PtSnTe in P213 by DFT (r2SCAN) => Pugh ratio (K/G) 1.75, longitudinal sound velocity 4.24 km/s, transverse sound velocity 2.41 km/s, average elastic wave velocity v$_{m}$ 2.68 km/s, Debye temp. 279 K, minimum lattice thermal conductivity 0.62 W/(m·K)
Ag3In in Pmmn by DFT (r2SCAN) => volume per atom 18 Å^3/atom; vs lab value: Ag3In (Pm-3m): volume = 17.79 Å³/atom (diffraction)
La$_{4}$Si$_{2}$O$_{7}$S$_{3}$ in I4$_{1}$/amd, S-on-O antisite defect, site 8e at 0 0.25 0.14, in the growth that favours it most by r2SCAN with HSE06 band edges => ΔH$_{f}$ (E$_{F}$ = E$_{VBM}$ + E$_{g}$/2) 1.31 eV
CsRbNpCl$_{6}$ in P$\bar{3}$1c by r2SCAN+rVV10 shifted to the HSE06 gap => long-wavelength refractive index 1.65, clamped-ion dielectric permittivity ε(∞) 2.71, 589 nm refractive index 1.67, long-wavelength birefringence 0.018, birefringence (λ = 589 nm) 0.019, Abbe value 37